With r²SCAN, we obtain for melilite-type ZnSr₂Si₂O₇ a volume of 13.8 Å³/atom.

With r²SCAN+rVV10, we obtain for PdAg₃Cl₈ (space group R-3m) a volume of 24.0 Å³/atom.

Calculations on SnPt₆Nb (space group P4/mmm) with PBEsol yield a volume of 15.8 Å³/atom.

With PET-OMat-S (machine-learned potential), we obtain for Cd₃Cu₂Mn₃ (space group Immm) a volume of 16.1 Å³/atom.

With r²SCAN, we obtain for GaHf₂ (space group P6₃/mmc) a volume of 19.2 Å³/atom. When GaHf2 (I4/mcm) is measured, the volume is 19.74 Å³/atom (diffraction).

Calculations on Li2MoF6 (space group P312) (-1% biaxial strain in the (0001) plane) with OFR2 yield a volume of 10.9 Å³/atom. In experiments on unstrained Li2MoF6 (P42/mnm), the volume is 11.21 Å³/atom (diffraction).

Calculations on Sn₂AlNb₅ (space group I4/mcm) with r²SCAN+rVV10 yield a volume of 18.4 Å³/atom.

With LDA, we obtain for CoFeTaTi (space group F-43m) (biaxially strained by -1% in the (001) plane) (remark: doubtful) a volume of 12.8 Å³/atom.

Calculations on Sb₃S₄ (space group P2₁/m) with r²SCAN+rVV10 yield a volume of 26.0 Å³/atom.

With r²SCAN, we obtain for SrSO4 (space group Pbcn) a volume of 13.5 Å³/atom. In the lab, SrSO4 (Pnma) shows a volume of 12.79 Å³/atom (diffraction).

With r²SCAN, we obtain for Zn₂Pd₃Si (space group Cmmm) a volume of 13.9 Å³/atom.

Calculations on PtBaAs (space group I4₁md) with r²SCAN+rVV10 yield a volume of 25.1 Å³/atom.

With PBEsol, we obtain for CuMgBa₄Ge₄O₁₄ (space group P-4) a volume of 16.1 Å³/atom.

With PBEsol, we obtain for AlGaFe (space group Pmmm) a volume of 14.6 Å³/atom.

Calculations on Ti₁₀SrBa₉O₃₀ (space group P4) with PBE yield a volume of 13.2 Å³/atom.

With mBEEF, we obtain for VIrPd (space group P63/mmc) a volume of 13.7 Å³/atom.

With Buckingham (force field), we obtain for anatase (TiO₂) (biaxially strained by +1% in the (001) plane) a volume of 11.5 Å³/atom. Experimentally, unstrained TiO2 (I41/amd) has a volume of 12.01 Å³/atom (diffraction).

Calculations on Zr₂Hf₂C₃O (space group R-3m) with MACE-MPA-0 (machine-learned potential) yield a volume of 12.6 Å³/atom.

Calculations on Sn₂AgNi₂Pd (space group Cmmm) (biaxially strained by +0.8% in the (100) plane) with r²SCAN+SOC yield a volume of 17.9 Å³/atom.

With r²SCAN+SOC, we obtain for CsB3S5 (space group P1) a volume of 23.8 Å³/atom.

Calculations on Al₄CuIr (space group P4/mcc) with OFR2 yield a volume of 15.4 Å³/atom.

With PET-OMAD-S (machine-learned potential), we obtain for Hg₂Mg₃SSe₄ (space group R3m) a volume of 26.5 Å³/atom.

Calculations on SnSSe (space group P2) with LDA yield a volume of 26.2 Å³/atom.

Calculations on Na3MgRu2O6 (space group P-1) with r²SCAN yield a volume of 10.4 Å³/atom.